- Zr3GeO8 (101) grown on BiTaO4 (010): r2SCAN+rVV10 work of separation per unit area 1.26 J m⁻², minimum distance across the interface d_min 2.07 Å, interfacial dipole energy 0.79 eV
- Sc2FeAg (space group #123): HSE12s calculated bandgap energy 0.00 eV
- Pd3Cu2Ga4 (space group #12): r²SCAN (remark: metallic, and in good metals electrons carry most of the heat) Pugh ratio (K/G) 5.52, longitudinal sound velocity vL 4.28 km/s, S-wave velocity VS 1.63 km/s, Debye-averaged speed of sound 1.85 km/s, Debye temperature TD 228 K, minimum lattice thermal conductivity κ_min 0.72 W/m-K
- (110)-oriented zircon-type CaCrO4 surface, terminated by 2 O over CaCr: r²SCAN occupied surface-state level above the bulk VBM 0.20 eV, scalar surface stress ½ Tr f (positive if tensile) 1.0 N/m
- Ca4Ni2Zn3 (space group #12): r²SCAN elastic constant C44 23.1 GPa, elastic constant C55 22.3 GPa, elastic constant C66 34.3 GPa, elastic constant C15 -5.5 GPa, elastic constant C25 -5.6 GPa, elastic constant C35 8.3 GPa
- CuAu-ordered InGaP2 (space group #115): G₀W₀@HSE06 minimum direct G0W0 band gap (HSE06 starting point) 1.99 eV, Eg^dir − Eg (HSE06+G0W0) 0.00 eV; vs measured: InGaP2 (alloy, F-43m): band gap 1.9 eV (295 K)
- In4GeSb2Te (space group #121): r2SCAN+rVV10 average atomic basin volume of indium from Bader analysis 27.2 Å3, average atomic basin volume of germanium from Bader analysis 30.8 Å3, average atomic basin volume of antimony from Bader analysis 41.5 Å3, average atomic basin volume of tellurium from Bader analysis 45.0 Å3
- BNH2Br2 (space group Cmc21): r2SCAN+rVV10 Br 4p orbital occupancy per atom 5.2, bromine 4p band centre (filled states only, valence band top at zero) -1.58 eV
- In7GaP8 (space group #216): r2SCAN+rVV10 phonon thermal conductivity κph in the direction where it is highest, from the Boltzmann equation with r2SCAN at 300 K 42.55 W/m-K
- Pb2NiNpO8 (space group Cmmm): r2SCAN+U nearest-neighbour Np–O distance 2.02 Å, nearest-neighbour Ni–O distance 2.08 Å, nearest-neighbour Pb–O distance 2.13 Å
- Ba2RhPdGa (space group P4/nmm): vdW-DF2 (remark: doubtful: it includes the strain energy of another functional's geometry) E_form -0.71 eV per atom
- a-Al40O60, nickel at an interstitial site (Ni_i): HSE06 (remark: this method failed its lab check; a learned potential made the glass; often metastable) σ[ε(+3/+2)] over sites, level referenced to the VBM 0.29 eV